r²SCAN+rVV10 with HSE06 band edges gives ZnPS3 on phosphorene (remark: this method failed a lab check: barrier for holes) a hole barrier from the lower sheet into the upper of 1.377 eV.
r²SCAN+U gives the gallium chromium molybdenum oxide Ga2CrMoO6 (space group C2/c) a bulk over shear modulus of 2.68, a longitudinal sound speed of 6.93 km/s, a transverse sound speed of 3.46 km/s, a mean sound speed of 3.88 km/s, a Debye temperature of 515 K and a minimum lattice thermal conductivity of 1.5 W/(m K).
r²SCAN+rVV10 gives the potassium samarium sulfide KSmS2 (space group R-3m) a volume of 26.6 Å³/atom. As measured, it has a volume of 26.78 Å³/atom (293 K, diffraction).
HSE06 with spin–orbit coupling gives BiAuOS (space group C2/m) a undoped conductivity over relaxation time (third, 300 K) of 0.20 ×10¹⁸ per Ω m s, a undoped conductivity over relaxation time (third, 600 K) of 0.75 ×10¹⁸ per Ω m s and a undoped conductivity over relaxation time (third, 900 K) of 1.5 ×10¹⁸ per Ω m s.